| Crystal | Space group | Case | Method | Remark | Result | measured |
|---|---|---|---|---|---|---|
| Mg5InSn2 intermetallic | Immm, orthorhombic | - | DFT-r2SCAN | - | unscreened intraband plasma energy 6.19 eV; minimum unscreened plasma energy over polarizations 5.23 eV; position of the lowest plasmon resonance 11.94 eV; localised surface plasmon Q factor (−ε_1/ε_2) for 633 nm light 0.70; opaque-surface solar absorptance α_sol 24 %; VLT (10 nm film) 16 % | - |
| CaSiF6 | R-3 | - | r2SCAN+D3(BJ)-ATM | - | atomic volume 12.9 Å3/atom | - |
| TaRh2Zn intermetallic | I4/mmm, tetragonal | - | DFT-r2SCAN | - | Drude plasma energy 5.0 eV; rms Fermi velocity √⟨v_F²⟩ 0.70 ×10⁶ m/s; N_↑(E_F) + N_↓(E_F) 0.28 per eV per atom; dimensionless electron–phonon coupling (EPC) strength λ 0.25; transport electron-phonon coupling constant 0.29; phonon energy at which the cumulative transport electron-phonon coupling reaches half its total 14 meV | - |
| tetragonal zirconia | - | molybdenum in an interstitial position | r2SCAN with HSE06 band edges | further charges may be stable | unpaired electron number in the q = +6 state 0.00; unpaired electron number in the q = +5 state 1; unpaired electron number in the q = +3 state 1; unpaired electron number in the q = +2 state 0.00 | - |
| IrNiGeSi | Pmc21, orthorhombic | - | SevenNet-0 (machine-learned potential) | doubtful: it relaxed to a cell whose proportions differ from the given one's by over 8% | lowest optical phonon frequency at Γ (imaginary shown as negative) 77.29 cm-1 | - |
| Fe2TiV3(PO4)6 | P1, triclinic | - | r2SCAN+U | - | N_v at room temperature 2.1e+20 cm^-3; energy offset ΔE to the next same-spin valence band 0.10 eV; absolute energy difference between the majority- and minority-spin VBMs 0.64 eV | - |
| yttrium titanium sulfide (YTiS) | P4/nmm, tetragonal | - | DFT-HSE06 | - | lowest optical phonon frequency at Γ (imaginary shown as negative) 93.02 cm-1 | - |
| manganese iron cobalt antimonide (MnFeCoSb) | F-43m, cubic | - | DFT-r2SCAN | - | shortest Fe–Sb distance 2.57 angstrom; shortest Mn–Co distance 2.57 angstrom; shortest Mn–Fe distance 2.57 angstrom | - |
| Nb5In2 intermetallic | C2/m, monoclinic | (100) surface plane, 9.9 Å film | DFT-HSE06 | - | computed electronic band gap 0.00 eV | - |
| gallium molybdenum oxide (Ga2MoO6) | P42/mnm, tetragonal | temperature: 900, bands: hse06, carriers: holes, doping: 19 | strained cells' levels (r2SCAN, without spin-orbit coupling) | - | hole deformation potential 0.6 eV | - |
| TiTa intermetallic | P21/m, monoclinic | - | DFT-r2SCAN | - | density of states at the Fermi level 1.13 per eV per atom | - |
| NaLiTeCl6 | P-31c, trigonal | - | r2SCAN+rVV10 | - | EFG asymmetry parameter η at the Te site 0.00; Cl-site V_zz 16.5 ×10²¹ V/m²; EFG asymmetry parameter η at the Cl site 0.28; magnitude of e²qQ/h at the Cl site 32.6 MHz; highest Cl NQR frequency 16.5 MHz | - |
| lutetium silicide (Lu5Si3) | P63/mcm, hexagonal | - | DFT-r2SCAN | - | density of states at the Fermi level 0.46 per eV per atom | - |
| triclinic niobium trisulfide | - | fluorine substituting for sulfur, site 2i at 0.04 0.13 0.84, in the growth that favours it most | r2SCAN+rVV10 with HSE06 band edges | - | energy of defect formation with the Fermi level at the gap centre 0.98 eV | - |
| LaCuAu4In2 intermetallic | R-3m, rhombohedral | - | DFT-r2SCAN | - | plasma energy ħω_p 5.29 eV; root-mean-square Fermi velocity 8.16 ×10⁵ m/s; ρλ 14.8 ×10⁻¹⁶ Ω m²; smallest intraband plasma frequency 3.26 eV; largest principal plasma frequency 6.06 eV; ρλ along the most favorable axis 11.6 ×10⁻¹⁶ Ω m² | - |
| LaAgGa2Al intermetallic | I-4m2, tetragonal | - | DFT-HSE06 | - | density of states within about 0.2 eV of the Fermi energy 0.200 states/eV per atom | - |
| erbium beryllium chromium sulfide (Er3BeCrS7) | P63, hexagonal | at 300 K | DFT-r2SCAN | - | κ_L,a 1.2 W/m·K; κ_lat (b axis) 1.2 W/m·K; lattice thermal conductivity κ_l in the c direction 2.7 W/m·K | - |
| PdPt | I41/amd | - | DFT-r2SCAN | - | imaginary part of the dielectric constant due to interband transitions at 3 eV 12; imaginary part of the dielectric constant due to interband transitions at 5 eV 4.4 | - |
| CaYAuIn intermetallic | P4mm, tetragonal | - | DFT-r2SCAN | - | density of states at the Fermi level 0.53 per eV per atom | - |
| Se-Si glass (16 at.% Si, balance Se) | - | - | a learned potential | - | density ρ 3.624 g/cm^3; number of atoms per unit volume 30.809 atoms/nm³; mean coordination number (MCN) 2.321 | - |
| indium phosphide (InP) | P42/mnm, tetragonal | - | DFT (LDA) | - | atomic volume 25.9 Å3/atom | InP (F-43m): volume = 25.03 Å³/atom (diffraction) |
| barium gallium aluminum germanide (Ba3GaAlGe2) | Imm2, orthorhombic | - | DFT-r2SCAN | - | Drude plasma energy 2.1 eV; rms Fermi velocity √⟨v_F²⟩ 0.39 ×10⁶ m/s; N_↑(E_F) + N_↓(E_F) 0.36 per eV per atom; dimensionless electron–phonon coupling (EPC) strength λ 0.35; transport electron-phonon coupling constant 0.38; phonon energy at which the cumulative transport electron-phonon coupling reaches half its total 11 meV | - |
| CoNi2 intermetallic | Immm, orthorhombic | (011) surface plane, half a plane of Co termination above Ni | DFT-r2SCAN | - | site-projected magnetic moment of the outermost Co atoms 2.10 Bohr magnetons; site-projected magnetic moment of the outermost Ni atoms 0.84 Bohr magnetons | - |
| Cr2P5O15 | P2/c, monoclinic | - | r2SCAN+U | - | electron effective mass along a direction 27° from [101] 6.0 m_0; electron effective mass along b 7.5 m_0 | - |
| YCu5 intermetallic | F-43m, cubic | - | DFT-r2SCAN | - | plasma energy ħω_p 3.51 eV; root-mean-square Fermi velocity 3.44 ×10⁵ m/s; ρλ 16.4 ×10⁻¹⁶ Ω m² | - |
| zirconium disulfide (ZrS2) | P21/m, monoclinic | at 300 K | DFT-r2SCAN | - | κ_L along a in a single 100 nm grain 3.9 W/m·K; b-axis lattice thermal conductivity of a single 100 nm grain 6.6 W/m·K; lattice thermal conductivity along the c axis within a single 100 nm grain 6.9 W/m·K | - |
| Ta2Fe intermetallic | I4/mmm, tetragonal | - | DFT-r2SCAN | - | reflectance at 450 nm 58 %; reflectance at 550 nm 58 %; reflectance at 633 nm 61 %; reflectance at 650 nm 61 % | - |
| nickel iridium telluride (NiIrTe6) | R-3, rhombohedral | - | DFT-r2SCAN | - | unscreened intraband plasma energy 3.75 eV; minimum unscreened plasma energy over polarizations 3.31 eV; position of the lowest plasmon resonance 18.20 eV; localised surface plasmon Q factor (−ε_1/ε_2) for 633 nm light 0.35; opaque-surface solar absorptance α_sol 35 %; VLT (10 nm film) 19 % | - |
| La2In2O2Se3S | Pmc21 | - | DFT-r2SCAN | - | atomic volume 21.5 Å3/atom | - |
| nickel aluminum silicide (NiAlSi) | Pnma, orthorhombic | - | DFT-r2SCAN | - | CIELAB lightness 62; CIELAB a* (+ red, − green) 4; b* -16; chroma in the CIE L*a*b* colour space 16 | - |
| lanthanum palladium gold germanide (LaPdAuGe2) | P4/nmm, tetragonal | - | DFT-r2SCAN | - | CIELAB lightness 76; CIELAB a* (+ red, − green) -5; b* 3; chroma in the CIE L*a*b* colour space 6 | - |
| MnAlO3(OH) | Pm, monoclinic | - | DFT-r2SCAN | - | modulus of rigidity (G) 148 GPa; E-modulus 356 GPa | - |